When tetragonal Ni2CoTi (P4/mmm) (+2% biaxial strain in the (001) plane, other dimensions held) is calculated with PBEsol+DMFT, the electronic specific-heat coefficient γ is 21.376 mJ/(mol K²).
When rhombohedral VHfRu2N4 (R3m) is calculated with PBEsol+DMFT, the electronic specific-heat coefficient γ is 47.704 mJ/(mol K²).
We ran PBEsol+DMFT on the (110) surface of Ti2CrRh (P4/mmm) (4.2 Å film) and found that its electronic specific-heat coefficient γ is 17.760 mJ/(mol K²).
We ran PBEsol+DMFT on triclinic Fe2YLaC4 (P1) (2 + 2 superlattice) and found that its electronic specific-heat coefficient γ is 22.600 mJ/(mol K²).
We ran PBEsol+DMFT on MoPtAl2 (P4/mmm) and found that its electronic specific-heat coefficient γ is 8.844 mJ/(mol K²).
We ran PBEsol+DMFT on hexagonal VWTa2P4 (P-6m2) and found that its electronic specific-heat coefficient γ is 7.416 mJ/(mol K²).
When trigonal Al3Fe2 (P-3m1) is calculated with PBEsol+DMFT (remark: not the ground state), the electronic specific-heat coefficient γ is 47.030 mJ/(mol K²).
We ran PBEsol+DMFT on TaCo2 (Fd-3m) and found that its electronic specific-heat coefficient γ is 17.520 mJ/(mol K²).
We ran PBEsol+DMFT on TiCo2Al (P4/mmm) and found that its electronic specific-heat coefficient γ is 13.208 mJ/(mol K²).
We ran PBEsol+DMFT on orthorhombic NiFe2 (Immm) and found that its electronic specific-heat coefficient γ is 37.71 mJ/(mol K²).
When orthorhombic NiYB2 (Amm2) is calculated with PBEsol+DMFT, the electronic specific-heat coefficient γ is 6.788 mJ/(mol K²).
When trigonal CoRu7W2 (P3m1) (+6.75% shear strain between [1-100] and [0001]) is calculated with PBEsol+DMFT, the electronic specific-heat coefficient γ is 29.06 mJ/(mol K²).
We ran PBEsol+DMFT on orthorhombic CuAgPdO4 (Imma) and found that its electronic specific-heat coefficient γ is 18.515 mJ/(mol K²).
When tetragonal ZnNiCo2N (P4/mmm) is calculated with PBEsol+DMFT, the electronic specific-heat coefficient γ is 35.350 mJ/(mol K²).
When rhombohedral Pb2Fe3 (R-3m) is calculated with PBEsol+DMFT, the electronic specific-heat coefficient γ is 170.10 mJ/(mol K²).
We ran PBEsol+DMFT on hexagonal Ni3C (P6_322) and found that its electronic specific-heat coefficient γ is 7.556 mJ/(mol K²).
When the trigonal VHf2C3 (10-10) surface (P-3m1) (5.5 Å film) is calculated with PBEsol+DMFT, the electronic specific-heat coefficient γ is 5.544 mJ/(mol K²).
When hexagonal TiTe (P-6m2) is calculated with PBEsol+DMFT, the electronic specific-heat coefficient γ is 1.526 mJ/(mol K²).
We ran PBEsol+DMFT on Sc3Pd2Cu (P4/mmm) and found that its electronic specific-heat coefficient γ is 8.778 mJ/(mol K²).
We ran PBEsol+DMFT on CaF2-type CoSi2 (-2% uniaxial strain along [111]) and found that its electronic specific-heat coefficient γ is 2.571 mJ/(mol K²). Measurements on unstrained CoSi2 (Fm-3m) find a Sommerfeld coefficient of 3.69 mJ/(mol K²) (low-temperature specific heat).
We ran PBEsol+DMFT on VFe2B4 (Immm) and found that its electronic specific-heat coefficient γ is 42.161 mJ/(mol K²).
We ran PBEsol+DMFT on tetragonal RuCoSc2C4 (P-4m2) and found that its electronic specific-heat coefficient γ is 14.512 mJ/(mol K²).
We ran PBEsol+DMFT on the orthorhombic Co2IrW (010) surface (Cmcm) (8.9 Å film) and found that its electronic specific-heat coefficient γ is 25.100 mJ/(mol K²).
When rutile VO2 is calculated with PBEsol+DMFT, the electronic specific-heat coefficient γ is 21.093 mJ/(mol K²).
We ran PBEsol+DMFT on cubic InNi3 (Pm-3m) (+3.6% shear strain between [110] and [001]) and found that its electronic specific-heat coefficient γ is 26.524 mJ/(mol K²). In experiments on InNi3 (P63/mmc), the Sommerfeld coefficient is 51.6 mJ/(mol K²) (with the phonons' share taken from Ni₃Sn, at a low temperature, from the heat capacity, on a sintered polycrystal).
We ran PBEsol+DMFT on cubic InNiCoZr (F-43m) and found that its electronic specific-heat coefficient γ is 21.204 mJ/(mol K²).
We ran PBEsol+DMFT on the tetragonal VTi2Si2 (100) surface (P4/mbm) (6.4 Å film) and found that its electronic specific-heat coefficient γ is 25.110 mJ/(mol K²).
We ran PBEsol+DMFT on L11 AgPd and found that its electronic specific-heat coefficient γ is 1.230 mJ/(mol K²).
We ran PBEsol+DMFT on L12 Pd3V and found that its electronic specific-heat coefficient γ is 74.36 mJ/(mol K²).
We ran PBEsol+DMFT on the orthorhombic Ga5Co6Ge (010) surface (Cmmm) (18.1 Å film) and found that its electronic specific-heat coefficient γ is 32.29 mJ/(mol K²).
When tetragonal Mn3Nb2Sc (P4/mmm) (at 8 GPa) is calculated with PBEsol+DMFT (remark: doubtful: the result may owe much to the strain of another method's geometry), the electronic specific-heat coefficient γ is 23.232 mJ/(mol K²).
We ran PBEsol+DMFT on Os4FeGa5 (P4/mmm) (+0.8% biaxial strain in the (110) plane) and found that its electronic specific-heat coefficient γ is 30.20 mJ/(mol K²).